| formula | space group | functional | remark | result | measured |
|---|---|---|---|---|---|
| trigonal CrSeCl | P3m1 | GGA-PBE | - | largest atomic magnetic moment 2.86 μ_B; magnetization 0.46 T; energy change from FM to the most stable non-FM ordering 0.1 meV per magnetic atom | - |
| cubic Pa3PbB | Pm-3m | r2SCAN+rVV10 | the magnetic order is undecided | largest atomic magnetic moment 0.16 μ_B; magnetization 0.07 T; magnitude of the spin polarization at the Fermi level 45 %; energy change from FM to the most stable non-FM ordering 3 meV per magnetic atom | - |
| cubic Gd4Mg3Au9 | Pm-3m | GGA-PBE | - | largest atomic magnetic moment 6.98 μ_B; magnetization 0.50 T; magnitude of the spin polarization at the Fermi level 6 % | - |
| hexagonal NiCN2 | P63/mmc | r²SCAN | - | largest atomic magnetic moment 1.48 μ_B; magnetization 0.00 T; energy change from FM to the most stable non-FM ordering -154 meV per magnetic atom | - |
| orthorhombic Ba3Fe8Ge2As6 | Amm2 | r²SCAN | - | largest atomic magnetic moment 2.90 μ_B; magnetization 0.00 T; energy change from FM to the most stable non-FM ordering -200 meV per magnetic atom | - |
| tetragonal YBrF | P4/nmm | r2SCAN+rVV10 | the magnetic order is undecided | largest atomic magnetic moment 0.29 μ_B; magnetization 0.00 T; magnitude of the spin polarization at the Fermi level 0.0 %; energy change from FM to the most stable non-FM ordering -2 meV per magnetic atom | - |
| monoclinic GdCBr | C2/m | r2SCAN+rVV10 | - | largest atomic magnetic moment 6.91 μ_B; magnetization 0.00 T; magnitude of the spin polarization at the Fermi level 0.0 %; energy change from FM to the most stable non-FM ordering -10 meV per magnetic atom | - |
| monoclinic CuMg2O3 | C2/m | r²SCAN | - | largest atomic magnetic moment 0.59 μ_B; magnetization 0.00 T; energy change from FM to the most stable non-FM ordering -80 meV per magnetic atom | - |
| trigonal BiCuMnO6 | P312 | r²SCAN | - | largest atomic magnetic moment 2.40 μ_B; magnetization 0.12 T; magnitude of the spin polarization at the Fermi level 51 %; energy change from FM to the most stable non-FM ordering -58 meV per magnetic atom | - |
| triclinic FeMoO4 | P-1 | r2SCAN+U | - | largest atomic magnetic moment 3.98 μ_B; magnetization 0.00 T; energy change from FM to the most stable non-FM ordering -61 meV per magnetic atom | - |
| monoclinic CuCoF6 | C2/m | r2SCAN+U | - | largest atomic magnetic moment 3.08 μ_B; magnetization 0.00 T; energy change from FM to the most stable non-FM ordering -197 meV per magnetic atom | - |
| monoclinic NiCrF5 | C2/c | r2SCAN+U | - | largest atomic magnetic moment 2.39 μ_B; magnetization 0.00 T; energy change from FM to the most stable non-FM ordering -6 meV per magnetic atom | - |
| tetragonal ReAl2 | I4/mmm | r²SCAN | - | largest atomic magnetic moment 0.49 μ_B; magnetization 0.23 T; magnitude of the spin polarization at the Fermi level 54 % | - |
| VMnCo2 | Fm-3m | GGA-PBE | - | largest atomic magnetic moment 3.00 μ_B; magnetization 1.41 T; magnitude of the spin polarization at the Fermi level 72 %; energy change from FM to the most stable non-FM ordering 77 meV per magnetic atom | - |
| tetragonal perovskite KCrF3 | - | r2SCAN+U | - | largest atomic magnetic moment 3.10 μ_B; magnetization 0.00 T; energy change from FM to the most stable non-FM ordering -3 meV per magnetic atom | KCrF3 (monoclinic perovskite (I112/m), C2/m): ordered moment = 3.34 μB (for Cr, 10 K, neutron powder diffraction) |
| LiMnP | P42/mmc | HSE06+D3 | - | largest atomic magnetic moment 4.14 μ_B; magnetization 0.00 T | - |
| HfTiF6 | Fm-3m | r²SCAN | - | largest atomic magnetic moment 1.35 μ_B; magnetization 0.00 T | - |
| tetragonal UAu2Si2 | I4/mmm | r²SCAN | - | largest atomic magnetic moment 2.59 μ_B; magnitude of the spin polarization at the Fermi level 34 % | ordered moment = 0.9 μB (tetragonal ThCr2Si2 type, single crystal, for U, 2 K, single-crystal neutron diffraction with bulk magnetization) |
| orthorhombic SrCuFeS3 | Cmcm | r²SCAN | - | largest atomic magnetic moment 3.76 μ_B; magnetization 0.00 T; magnitude of the spin polarization at the Fermi level 0.0 %; energy change from FM to the most stable non-FM ordering -53 meV per magnetic atom | - |
| triclinic Ba8Co8O23 | P1 | r2SCAN+U | - | largest atomic magnetic moment 2.89 μ_B; magnetization 0.00 T; energy change from FM to the most stable non-FM ordering -29 meV per magnetic atom | - |
| triclinic Li2Ni3Al2O8 | P1 | r2SCAN+U | - | largest atomic magnetic moment 1.65 μ_B; magnetization 0.00 T; energy change from FM to the most stable non-FM ordering -94 meV per magnetic atom | - |
| ScIr3B2 | P6/mmm | GGA-PBE | - | largest atomic magnetic moment 0.23 μ_B; magnetization 0.00 T; magnitude of the spin polarization at the Fermi level 0.0 %; energy change from FM to the most stable non-FM ordering -1 meV per magnetic atom | - |
| cubic K2GdUO6 | Fm-3m | r2SCAN+U | - | largest atomic magnetic moment 6.77 μ_B; magnetization 0.43 T; magnitude of the spin polarization at the Fermi level 100 %; energy change from FM to the most stable non-FM ordering 40 meV per magnetic atom | - |
| rhombohedral RbNaRu2O6 | R3 | r²SCAN | - | largest atomic magnetic moment 1.37 μ_B; magnetization 0.00 T | - |